DFT results

crystal  space group  case  method  remark  result  measured
Ta3Te4  P63/m  -  r²SCAN  -  N(E) within ~0.4 eV of EF 0.373 states/eV per atom  -
SiCoGe  Pnma  [010] axis strained by +2%, remaining dimensions unchanged  GGA-PBEsol  -  N(E) within ~0.4 eV of EF 0.608 states/eV per atom; energy relative to the unstrained structure 3.829 meV/atom; stress along the uniaxial loading direction (positive for tension) 4.391 GPa  -
Ta₁₅Ru  Pm-3m  -  SCAN+rVV10  -  N(E) within ~0.4 eV of EF 1.149 states/eV per atom  -
Co₃AuN  Pm-3m  -  OFR2  -  N(E) within ~0.4 eV of EF 0.837 states/eV per atom; spin polarisation in the vicinity of the Fermi level -68.24 %; maximum spin magnetic moment on a single atom 1.474 Bohr magnetons  -
Ti₂WC₂Si  P6₃mc  -  r²SCAN  -  N(E) within ~0.4 eV of EF 0.330 states/eV per atom  -
Ag5Cu2  I4/mmm  Au substituting for Ag (site 3 of 3), 1 in 25  r²SCAN  -  N(E) within ~0.4 eV of EF 0.269 states/eV per atom  -
Mg₅Ag₄Zn  P4/mmm  neutral vacant Zn site (VZn), 40 atoms per supercell  AM05  -  N(E) within ~0.4 eV of EF 0.290 states/eV per atom  -
BaYFe₄O₇  I-4  -  r²SCAN  -  N(E) within ~0.4 eV of EF 0.351 states/eV per atom; spin polarisation in the vicinity of the Fermi level -100 %; maximum spin magnetic moment on a single atom 3.722 Bohr magnetons  -
Fe₅Pb  P4/mmm  spin-polarized, FM  GGA-PBEsol  -  N(E) within ~0.4 eV of EF 0.890 states/eV per atom; spin polarisation in the vicinity of the Fermi level -21.81 %; maximum spin magnetic moment on a single atom 2.603 Bohr magnetons  -
Pd9AgBi2  P4/mmm  -  r²SCAN+rVV10  -  N(E) within ~0.4 eV of EF 0.619 states/eV per atom  -
CaLaPrZn  I4/mmm  -  PBEsol+SOC  -  N(E) within ~0.4 eV of EF 2.516 states/eV per atom; maximum spin magnetic moment on a single atom 2.083 Bohr magnetons; magnitude of the largest atomic orbital magnetic moment 1.674 Bohr magnetons  -
SrLa3Mg4  P4/mmm  -  HSE  -  N(E) within ~0.4 eV of EF 0.883 states/eV per atom  -
Co6LiZnGa4  I4/mmm  -  r²SCAN+rVV10  -  N(E) within ~0.4 eV of EF 0.635 states/eV per atom; ΔH_mix relative to Co₃ZnGa₂ (P4/mmm) and Co₃LiGa₂ (P4/mmm) -17.23 meV/atom  -
Au₂ZnIn₃  Pn-3m  in the unit cell of Au₂Al₃Zn  optPBE-vdW  doubtful  N(E) within ~0.4 eV of EF 0.320 states/eV per atom  -
NiAs-type AlAs  -  Se at the Al position (SeAl), site fraction 1/18  GGA-PBEsol  -  N(E) within ~0.4 eV of EF 0.238 states/eV per atom  -
AlFe₉Si₆  P1  intermediate pair configuration  GGA-PBEsol  -  N(E) within ~0.4 eV of EF 0.792 states/eV per atom; spin polarisation in the vicinity of the Fermi level -25.77 %; maximum spin magnetic moment on a single atom 1.749 Bohr magnetons  -
Mn₂Co₂Pt₂AlGa  P-4m2  periodic 1/1 multilayer  GGA-PBEsol  -  N(E) within ~0.4 eV of EF 0.350 states/eV per atom; spin polarisation in the vicinity of the Fermi level 29.26 %; maximum spin magnetic moment on a single atom 3.400 Bohr magnetons  -
NiPt₂Zn  P4/mmm  -  DFT-LDA  -  N(E) within ~0.4 eV of EF 0.989 states/eV per atom  -
Ag3Cu2  R-3m  -  SG4  -  N(E) within ~0.4 eV of EF 0.285 states/eV per atom  -
V₄AgTe₈  I-4m2  neutral native vanadium interstitial, 26 atoms per supercell  HSE  -  N(E) within ~0.4 eV of EF 0.279 states/eV per atom; spin polarisation in the vicinity of the Fermi level 14.03 %; total magnetization of the cell 17.85 Bohr magnetons; maximum spin magnetic moment on a single atom 2.641 Bohr magnetons  -
TaMoN₂  Pmm2  Pmm2 atomic arrangement with 33% mixed pairs  LAK  -  N(E) within ~0.4 eV of EF 0.399 states/eV per atom  -
ZrTi4VN6  R3  -  r²SCAN  -  N(E) within ~0.4 eV of EF 0.432 states/eV per atom  -
L12 Ni3Fe  Pm-3m  -  HSE  -  N(E) within ~0.4 eV of EF 0.211 states/eV per atom; spin polarisation in the vicinity of the Fermi level 9.77 %; maximum spin magnetic moment on a single atom 3.569 Bohr magnetons  ordered moment 2.97 μB (for Fe, neutron diffraction)
BaSrPdAg₃Ga₄  I2₁2₁2₁  -  N12  -  N(E) within ~0.4 eV of EF 0.548 states/eV per atom  -
β-Ti₃Au  Pm-3n  -  optB86b-vdW  -  N(E) within ~0.4 eV of EF 1.128 states/eV per atom  -
Hf₄N₅  I4/m  neutral vacant N site (VN) (4-fold site), 36 atoms per supercell  r²SCAN+SOC  -  N(E) within ~0.4 eV of EF 0.235 states/eV per atom  -
IrPdNi₄Ge₄Si₂  I4mm  +0.8% biaxial strain parallel to (100)  r²SCAN  -  N(E) within ~0.4 eV of EF 0.455 states/eV per atom; energy relative to the unstrained structure 1.329 meV/atom; avg. in-plane stress (+ = tension) 1.923 GPa  -
Zr₃AlC₂ MAX phase  -  Au at the Zr position (AuZr) (6-fold site), site fraction 1/24  v2-sregTM  -  N(E) within ~0.4 eV of EF 0.359 states/eV per atom  -
KV2S2O  P4/mmm  +0.8% biaxial strain in the (001) plane  r²SCAN  -  N(E) within ~0.4 eV of EF 0.305 states/eV per atom; maximum spin magnetic moment on a single atom 1.739 Bohr magnetons; energy relative to the unstrained structure 1.774 meV/atom; avg. in-plane stress (+ = tension) 1.946 GPa  -
La6CN2O3  C2/m  -  HSE  -  N(E) within ~0.4 eV of EF 0.198 states/eV per atom; polycrystalline shear modulus in the Voigt-Reuss-Hill approximation 69.33 GPa; Hill Young's modulus EH 175.9 GPa; Poisson's ratio (Hill) 0.269  -
Ta3WTi2C6  P-1  neutral C vacancy (next to 3 Ta and 3 Ti), 24-atom cell  HSE  -  N(E) within ~0.4 eV of EF 0.268 states/eV per atom  -
IrCoNi₂Al₄  I4mm  neutral vacant Al site (VAl) (site 1 of 2), 32 atoms per supercell  HSE  -  N(E) within ~0.4 eV of EF 0.290 states/eV per atom  -